## Ba$_{3}$P$_{2}$S$_{8}$ (space group R$\bar{3}$m, rhombohedral)
HSE06 results
calculated direct gap E$_{g}$^dir: 2.70 eV

## BiCdSe$_{2}$Cl (space group Pnma, orthorhombic)
HSE06 results
calculated direct gap E$_{g}$^dir: 2.33 eV

## NbSe$_{2}$Br$_{2}$ (space group C2/m, monoclinic)
HSE06 results
calculated direct gap E$_{g}$^dir: 1.56 eV

## BaTeO$_{3}$ (space group R3m, rhombohedral)
HSE06 results
calculated direct gap E$_{g}$^dir: 2.90 eV
experimental value: BaTeO3 (P21/m): smallest direct gap = 3.8 eV (powder, diffuse reflectance)

## Ra$_{3}$PtI$_{4}$ (space group P6$_{3}$/m, hexagonal)
HSE06 results
calculated direct gap E$_{g}$^dir: 1.02 eV

## TlLuF$_{4}$ (space group Cmcm, orthorhombic)
HSE06 results
calculated direct gap E$_{g}$^dir: 6.03 eV
calculated energy gap including spin-orbit interaction: 5.62 eV
mass density: 6.18 g/cm^3
E$_{compound}$ − E$_{competing}$ phases: 1 meV/atom

## SrSnAs$_{2}$O$_{6}$ (space group R$\bar{3}$, rhombohedral)
r2SCAN results
calculated direct gap E$_{g}$^dir: 3.71 eV

## KAg$_{3}$S$_{2}$ (space group Fd$\bar{3}$m, cubic)
HSE06 results
calculated direct gap E$_{g}$^dir: 2.34 eV

## Ag5Fe3Al2S10 (space group Pm)
r2SCAN results
calculated direct gap E$_{g}$^dir: 0.89 eV

## Ac$_{2}$BiO$_{3}$Br$_{3}$ (space group C2/m, monoclinic)
HSE06 results
calculated direct gap E$_{g}$^dir: 5.16 eV

## Lu4Ag3F15 (space group P-6)
HSE06 results
calculated direct gap E$_{g}$^dir: 4.76 eV
mass density: 7.70 g/cm^3
E$_{compound}$ − E$_{competing}$ phases: 23 meV/atom

## Mg(BF$_{4}$)I (space group P4$_{2}$/ncm, tetragonal)
HSE06 results
calculated direct gap E$_{g}$^dir: 5.25 eV